Cu2HgSnSe2S2 in C2, no. 5, mobile electrons
functional: HSE06 + spin-orbit coupling
thermoelectric power (TEP) at 900 K with doping of 1e+18 per cubic centimetre: -226 uV/K
thermoelectric power (TEP) at 900 K with doping of 1e+19 per cubic centimetre: -167 uV/K
thermoelectric power (TEP) at 900 K with doping of 1e+20 per cubic centimetre: -80 uV/K

Sr2Al2SiO7 in P21, no. 4
functional: r2SCAN meta-GGA
electron–LO-phonon coupling constant αe: 2.39
electron polaron stabilization energy: 146 meV
polaron-renormalized electron effective mass: 0.71 m0
Fröhlich electron-phonon coupling parameter for holes: 9.22
mean energy of the longitudinal polar phonons: 59 meV

SrYTe2 in R-3m
functional: r2SCAN+rVV10
Sr-site Vzz: -0.52 ×10²¹ V/m²
EFG asymmetry parameter η at the Sr site: 0.00
absolute value of the nuclear quadrupole coupling constant of strontium: 3.84 MHz
highest pure quadrupole resonance frequency of strontium: 0.640 MHz
Y-site Vzz: -0.33 ×10²¹ V/m²
EFG asymmetry parameter η at the Y site: 0.00

SrAgAs in P-62m
functional: r2SCAN meta-GGA
√⟨u²⟩ per Cartesian component for Sr at 0 K: 0.042 Å
√⟨u²⟩ per Cartesian component for Ag at 0 K: 0.050 Å
√⟨u²⟩ per Cartesian component for As at 0 K: 0.043 Å

Ti3O2 in R-3c, no. 167
functional: r2SCAN meta-GGA
superconducting critical temperature Tc at μ* = 0.10: 0.00 K
superconducting critical temperature Tc at μ* = 0.16: 0.00 K

chalcopyrite ZnGeN2, +1% (001) biaxial strain, out-of-plane dimension fixed
functional: DFT (PBEsol)
frequency of the lowest Γ-point optical mode (negative values denote imaginary frequencies): 164.7 1/cm

BaDy2NiO5 in Immm
functional: r2SCAN+U
elastic stiffness C11: 295 GPa
elastic stiffness C12: 56.3 GPa
elastic stiffness C13: 116 GPa
elastic stiffness C22: 285 GPa
elastic stiffness C23: 74.1 GPa
elastic stiffness C33: 258 GPa

RbKFe2P2 in P4mm
functional: r2SCAN+rVV10
mean atomic volume: 27 Å³ per atom

K2Ca4USi4O16 in P-1, no. 2
functional: r2SCAN meta-GGA
electron–LO-phonon coupling constant αe: 59.5
Fröhlich electron-phonon coupling parameter for holes: 6.66
mean energy of the longitudinal polar phonons: 54 meV

Ru2IrO6 in P321, no. 150
functional: r2SCAN meta-GGA
d ln M/d ln V: 2.63
bulk modulus under hydrostatic loading: 242 GPa

Hg7P6Br4 in P21/c, no. 14
functional: r2SCAN meta-GGA
elastic stiffness C11: 50.6 GPa
elastic stiffness C12: 27.1 GPa
elastic stiffness C13: 23.6 GPa
elastic stiffness C22: 54.7 GPa
elastic stiffness C23: 24.8 GPa
elastic stiffness C33: 59.4 GPa

Ta2O5-Y2O3 glass (27 mol% Y2O3, balance Ta2O5)
functional: r2SCAN+rVV10
remark: a learned potential made the glass
density: 7.192 g/cc
Young's modulus E: 92.937 GPa
average cation coordination number: 6.016
mean bond distance: 2.078 Å
formation energy relative to the pure elements: -3.250 eV/atom

Rb3Tl2I5 in C2/m, no. 12, thallium-site lead
functional: DD-RSH-CAM
(3−/2−) defect level above the top of the valence band: 4.76 eV
(3−/2−) defect level below the bottom of the conduction band: 0.04 eV

chalcopyrite CuInS2 in I-42d
functional: HSE06 hybrid DFT
remark: without LO-TO splitting
highest optical phonon frequency at Γ: 327 1/cm
experiment: highest zone-centre phonon 328 cm⁻¹ (infrared spectroscopy)

KC2N2Br in C2/m, no. 12
functional: DFT (PBEsol)
mean atomic volume: 24 Å³ per atom

CaPd9Hg2 in I4/mmm
functional: r2SCAN meta-GGA
density: 11.76 g/cc
ΔE vs. competing phases: 30 meV atom⁻¹
atomization energy per atom: 3.60 eV/atom
density of states at the Fermi energy: 0.48 per eV per atom